Calculated properties

1. weberite-type Na2ZnGaF7: a hybrid's calculation of manganese's light (HSE06 ΔSCF on r²SCAN+U's structure, scaled to measurement) emission energy E_em of Mn²⁺ 2.155 eV
2. Cd5ZnO6 (C2/m), conduction electrons: r²SCAN + spin-orbit coupling (remark: The undoped crystal's own electrons and holes change the coefficient by 10 μV/K or more up to 10¹⁸ per cm³ at 300 K, up to 10¹⁹ at 600 K and up to 10¹⁹ at 900 K, and the second set's often at heavier doping and lower temperature too. Those values hang on the gap, and on giving electrons and holes the same relaxation time. r2SCAN usually makes a gap too narrow. HSE06 gives these bands a gap of 1.02 eV) Seebeck coefficient at 900 K and a carrier concentration of 1e+18 cm⁻³ -62 uV/K, Seebeck coefficient at 900 K and a carrier concentration of 1e+19 cm⁻³ -75 uV/K, Seebeck coefficient at 900 K and a carrier concentration of 1e+20 cm⁻³ -71 uV/K